Computed values

With r2SCAN, we obtain for MoBiLuO6 (Pca21, orthorhombic) (remark: without LO-TO splitting) a highest-frequency Γ mode without LO–TO splitting of 908 cm-1.

With PBE, we obtain for purple plague (Al2Au) (remark: without LO-TO splitting) a highest-frequency Γ mode without LO–TO splitting of 251 cm-1.

With PBEsol, we obtain for TaZrGe2 (R-3m, rhombohedral) (remark: without LO-TO splitting) a highest-frequency Γ mode without LO–TO splitting of 254 cm-1.

With PBE+D4, we obtain for B2 MgAg (Pm-3m) (at 15 GPa) (remark: without LO-TO splitting) a highest-frequency Γ mode without LO–TO splitting of 272 cm-1.

With PET-OMat-S+D3(BJ) (machine-learned potential), we obtain for a sheet of WSSe (-1% biaxial strain in its plane) (remark: without LO-TO splitting) a highest-frequency Γ mode without LO–TO splitting of 419 cm-1.

Calculations on YCd2AuSe4 (P-3m1) with r2SCAN (remark: without LO-TO splitting) yield a highest-frequency Γ mode without LO–TO splitting of 245 cm-1.

Calculations on B1 LiH (at p = 20 GPa) with PET-OMAD-S (machine-learned potential) (remark: without LO-TO splitting) yield a highest-frequency Γ mode without LO–TO splitting of 936 cm-1. Experimentally, LiH (Fm-3m) at ambient pressure has a highest zone-centre phonon of 590.4 cm⁻¹ (zone-centre TO phonon).

With PBEsol, we obtain for CsCl-type CaPd (Pm-3m) (remark: without LO-TO splitting) a highest-frequency Γ mode without LO–TO splitting of 162 cm-1.

Calculations on CdCN2 (R-3m) with PBEsol (remark: without LO-TO splitting) yield a highest-frequency Γ mode without LO–TO splitting of 2042 cm-1.

Calculations on BiTlS2 (R-3m, rhombohedral) (at p = 4 GPa) with PET-OMAD-S (machine-learned potential) (remark: without LO-TO splitting) yield a highest-frequency Γ mode without LO–TO splitting of 248 cm-1.

Calculations on YLiRb2F6 (Fm-3m, cubic) with HSE06 (remark: without LO-TO splitting) yield a highest-frequency Γ mode without LO–TO splitting of 481 cm-1.

Calculations on Al2IrLi (Fm-3m, cubic) with LDA (remark: without LO-TO splitting) yield a highest-frequency Γ mode without LO–TO splitting of 449 cm-1.